Crystal; Space group; Functional; D_calc [g/cm3]; Average nearest-neighbor distance [angstrom]; Cell length a [angstrom]; Cell parameter along the c axis [angstrom]; ⟨dNN⟩ (Pt site, 3-fold coordination) [angstrom]; measured
BaPtAs; P-6m2; r²SCAN; 8.652; 2.825; 4.335; 4.804; 2.503; a = 4.308, c = 4.761 Å (single crystal, 100 K, single-crystal X-ray diffraction)